First-principles data

Within r2SCAN, GaIn3Sc4 (P4/mmm) is found to have a volume per atom of 21.4 A^3/atom.

rhombohedral Se (R-3) (at 4 GPa) was studied in HSE06+D3, where its volume per atom equals 23.3 A^3/atom. Measurements on Se (R-3) at ambient pressure find a volume of 27.51 Å³/atom (diffraction).

Within PBEsol, HfIn2Br2I4 (C2/m) ((100) in-plane biaxial strain of -1.5%) is found to have a volume per atom of 35.0 A^3/atom.

Ga2Mg2SeS4 (P-3m1) was studied in r2SCAN+rVV10, where its volume per atom equals 20.6 A^3/atom.

Within PBEsol, Cs3Cl2Br (P-3m1) is found to have a volume per atom of 42.7 A^3/atom.

Within r2SCAN+rVV10, ThGaCsS4 (P2_1/m) is found to have a volume per atom of 27.7 A^3/atom.

cubic cesium hexabromostannate(IV) was studied in optB86b-vdW, where its volume per atom equals 35.0 A^3/atom.

Ti2Ta3N5 (P-6m2) was studied in r2SCAN (remark: doubtful), where its volume per atom equals 10.4 A^3/atom.